carobbiite (KF), at 10 GPa / DFT (PBEsol) / heat capacity at constant pressure at 300 K: 45.70 J/(mol K) / entropy at 298.15 K: 54.92 J/(mol K) [experiment: KF (Fm-3m) at ambient pressure: heat capacity 49.04 J/(mol K) (298 K), standard entropy 66.57 J/(mol K) (298 K)]
tetragonal AgBaTeF (P4/nmm, tetragonal) / PBEsol, harmonic / vibrational entropy at 298 K by PBEsol: 174.8 J/(mol K) / lowest phonon among the waves that double the cell (negative if imaginary) by PBEsol: 19 cm⁻¹ / highest phonon at Γ without the LO shift by PBEsol: 238 cm⁻¹ / mean phonon frequency by PBEsol: 117 cm⁻¹ / zero-point energy by PBEsol: 21.8 meV per atom / ratio of the lowest phonon gap's upper edge to its lower by PBEsol (1 if there is no gap): 1.29
CaAl2Si2-type BaCd₂As₂ / DFT (PBEsol) / entropy at 298.15 K: 214.20 J/(mol K)
orthorhombic Sr₂Nb₂O₇ (Ima2, orthorhombic) / a learned potential, harmonic, on a structure that the potential relaxed and DFT didn't / ratio of the lowest phonon gap's upper edge to its lower (1 if there is no gap) by a learned potential: 1.13 / zero-point energy by a learned potential: 62.7 meV per atom / vibrational entropy at 298 K by a learned potential: 239 J/(mol K) [experiment: Sr2Nb2O7 (Cmc21): standard entropy 238.5 J/(mol K) (298.15 K, relaxation calorimetry)]
tetragonal LiAgBr₂ (P4̄m2, tetragonal) / a learned potential, harmonic, on a structure that the potential relaxed and DFT didn't / ratio of the lowest phonon gap's upper edge to its lower (1 if there is no gap) by a learned potential: 1.79 / zero-point energy by a learned potential: 26.4 meV per atom / vibrational entropy at 298 K by a learned potential: 176.4 J/(mol K)
rhombohedral TiMn₂ (R3̄m, rhombohedral) / a learned potential, harmonic, on a structure that the potential relaxed and DFT didn't / ratio of the lowest phonon gap's upper edge to its lower (1 if there is no gap) by a learned potential: 1 / zero-point energy by a learned potential: 39.4 meV per atom / vibrational entropy at 298 K by a learned potential: 79.8 J/(mol K)
CsCuS (Cmcm), element: Cu / r2SCAN, harmonic, at constant volume / harmonic heat capacity at 298 K by r2SCAN: 70.5 J/(mol K)
PaB2 (P6/mmm) / PBEsol, quasi-harmonic to first order, at constant pressure / heat capacity at constant pressure at 300 K by PBEsol: 53.7 J/(mol K)
Gd2MgFeO6 (R-3) / PBEsol, harmonic, at constant volume / harmonic heat capacity at 298 K by PBEsol: 194 J/(mol K)
trigonal MgBeSe₂ (P3m1, trigonal) / PET-OMAD-S (machine-learned potential) / lowest optical phonon at the zone centre (negative if imaginary): 71.10 cm⁻¹ / mean linear thermal expansion coefficient at 300 K: 7.189 10⁻⁶/K / thermal expansion coefficient across the c axis at 300 K: 2.345 10⁻⁶/K / thermal expansion coefficient along the c axis at 300 K: 16.88 10⁻⁶/K / mean Grüneisen parameter at 300 K: 0.712 / heat capacity at constant pressure at 300 K: 87.64 J/(mol K)
Ti (P6/mmm) / PET-OMAD-S (machine-learned potential) / lowest optical phonon at the zone centre (negative if imaginary): 112.7 cm⁻¹ / mean linear thermal expansion coefficient at 300 K: 14.11 10⁻⁶/K / thermal expansion coefficient across the c axis at 300 K: 7.165 10⁻⁶/K / thermal expansion coefficient along the c axis at 300 K: 28.00 10⁻⁶/K / mean Grüneisen parameter at 300 K: 1.833 / heat capacity at constant pressure at 300 K: 23.83 J/(mol K) [experiment: linear thermal expansion coefficient 8.36 10⁻⁶/K (polycrystal, 300 K, X-ray diffraction), linear thermal expansion coefficient 8.44 10⁻⁶/K (polycrystal, in the basal plane, 300 K, X-ray diffraction), linear thermal expansion coefficient 8.25 10⁻⁶/K (polycrystal, along c, 300 K, X-ray diffraction); Ti (P63/mmc): Grüneisen parameter 1.18 (at normal volume (V/V0 = 1)); Ti (α (hcp), P63/mmc): heat capacity 25 J/(mol K) (298 K)]
zinc-blende CdS (F4̄3m, cubic) / DFT-LDA / mean linear thermal expansion coefficient at 300 K: 3.142 10⁻⁶/K / mean Grüneisen parameter at 300 K: 0.404 / heat capacity at constant pressure at 300 K: 46.06 J/(mol K) / entropy at 298.15 K: 71.06 J/(mol K) [experiment: CdS (P63mc): Grüneisen parameter 0.49 (298 K), heat capacity 47.6 J/(mol K) (300 K); CdS (phase not stated): linear thermal expansion coefficient 4.2 10⁻⁶/K (polycrystal, 300 K, pressed); CdS (wurtzite, P63mc): standard entropy 71 J/(mol K) (298 K)]
Tl4V2O7 (P-3m1) / PBEsol, harmonic / ratio of the lowest phonon gap's upper edge to its lower (1 if there is no gap) by PBEsol: 1.22 / zero-point energy by PBEsol: 51.4 meV per atom / vibrational entropy at 298 K by PBEsol: 458 J/(mol K) / harmonic heat capacity at 298 K by PBEsol: 265 J/(mol K)
AlB2-type ThAl₂ / r2SCAN, harmonic / ratio of the lowest phonon gap's upper edge to its lower (1 if there is no gap) by r2SCAN: 1.36 / zero-point energy by r2SCAN: 37.9 meV per atom / vibrational entropy at 298 K by r2SCAN: 92.4 J/(mol K)
cubic K₄CaMg₃F₁₂ (Im3̄m, cubic) / a learned potential, quasi-harmonic to first order, at constant pressure, on a structure that the potential relaxed and DFT didn't / heat capacity at constant pressure at 300 K by a learned potential: 442 J/(mol K)
cubic Li₂AgAl (F4̄3m, cubic) / DFT (PBEsol) / lowest optical phonon at the zone centre (negative if imaginary): 185.0 cm⁻¹ / mean linear thermal expansion coefficient at 300 K: 21.02 10⁻⁶/K / mean Grüneisen parameter at 300 K: 1.469 / heat capacity at constant pressure at 300 K: 90.72 J/(mol K) / entropy at 298.15 K: 107.16 J/(mol K)
cubic Na₂Te (Fm3̄m, cubic) / PET-OMAD-S (machine-learned potential) / mean linear thermal expansion coefficient at 300 K: 34.69 10⁻⁶/K / mean Grüneisen parameter at 300 K: 1.556 / heat capacity at constant pressure at 300 K: 76.23 J/(mol K) / entropy at 298.15 K: 127.65 J/(mol K) [experiment: heat capacity 77.3 J/(mol K) (C1 type, 298.15 K)]
FeSi-type OsSi (P213) / PET-OMAD-S (machine-learned potential) / lowest optical phonon at the zone centre (negative if imaginary): 105.8 cm⁻¹ / mean linear thermal expansion coefficient at 300 K: 4.432 10⁻⁶/K / mean Grüneisen parameter at 300 K: 0.983 / heat capacity at constant pressure at 300 K: 43.70 J/(mol K) / entropy at 298.15 K: 52.42 J/(mol K)
rutile-type OsO₂ / DFT (PBEsol) / lowest optical phonon at the zone centre (negative if imaginary): 153.3 cm⁻¹ / mean linear thermal expansion coefficient at 300 K: 2.355 10⁻⁶/K / mean Grüneisen parameter at 300 K: 0.759 / heat capacity at constant pressure at 300 K: 54.63 J/(mol K) / entropy at 298.15 K: 52.17 J/(mol K) [experiment: linear thermal expansion coefficient 0 10⁻⁶/K (rutile, along c, 298 K), heat capacity 13.646 cal/(mol K) (298 K), standard entropy 51.88 J/(mol K) (tetragonal, 298 K)]
tetragonal CsRb₂SiF₇ (P4/mbm, tetragonal) / r2SCAN, harmonic, at constant volume / harmonic heat capacity at 298 K by r2SCAN: 228 J/(mol K)
orthorhombic ScZr (Pmma, orthorhombic) / PET-OMAD, quasi-harmonic to first order, at constant pressure (on a structure that the potential relaxed and DFT didn't) / heat capacity at constant pressure at 300 K by a learned potential: 48.0 J/(mol K)
rhombohedral LiYSe₂ (R3̄m, rhombohedral) / PET-OMAD-S (machine-learned potential) / lowest optical phonon at the zone centre (negative if imaginary): 127.7 cm⁻¹ / mean linear thermal expansion coefficient at 300 K: 30.21 10⁻⁶/K / thermal expansion coefficient across the c axis at 300 K: 26.98 10⁻⁶/K / thermal expansion coefficient along the c axis at 300 K: 36.69 10⁻⁶/K / mean Grüneisen parameter at 300 K: 2.174 / heat capacity at constant pressure at 300 K: 100.72 J/(mol K)
tetragonal MgIn₂ (I4/mmm, tetragonal), temperature: 300 / PET-OMAD, anharmonic (SCPH), at 300 K (on a structure that the potential relaxed and DFT didn't) / volume at 300 K by SCPH in a learned potential: 24.16 Å³ per atom / vibrational entropy at 300 K by SCPH in a learned potential: 141.6 J/(mol K)
hexagonal DyZnSn (P6₃/mmc, hexagonal) / PBEsol, quasi-harmonic to first order, at constant pressure, with the electrons' part, if any / heat capacity at constant pressure at 300 K by PBEsol: 73.8 J/(mol K)